| Crystal | Space group | Case | Theory | Mean linear thermal expansion coefficient at 300 K [10⁻⁶/K] | Mean Grüneisen parameter at 300 K | Heat capacity at constant pressure at 300 K [J/(mol K)] | Entropy at 298.15 K [J/(mol K)] | observed |
|---|---|---|---|---|---|---|---|---|
| Zn2TeSe | P-4m2 | - | PET-OMAD-S (machine-learned potential) | 7.783 | 0.815 | 96.08 | 155.96 | - |
| cubic BAs | F-43m | at 12 GPa | PBE | 2.808 | 0.716 | 32.96 | 30.04 | BAs (F-43m) at ambient pressure: linear thermal expansion coefficient 3.6 10⁻⁶/K (298 K, X-ray and neutron diffraction), Grüneisen parameter 0.82 (295 K, from measured expansion), standard entropy 31.5 J/(mol K) (298 K); BAs (zincblende, F-43m) at ambient pressure: heat capacity 31.4 J/(mol K) (300 K) |
| zircon-type LuVO₄ | I4₁/amd | - | PBEsol | 3.851 | 0.692 | 112.20 | 122.34 | linear thermal expansion coefficient 6.34 10⁻⁶/K (zircon, 298 to 1273 K, average over axes, high-temperature XRD) |
| B1 ScS | - | - | LDA | 11.20 | 1.780 | 45.86 | 51.30 | - |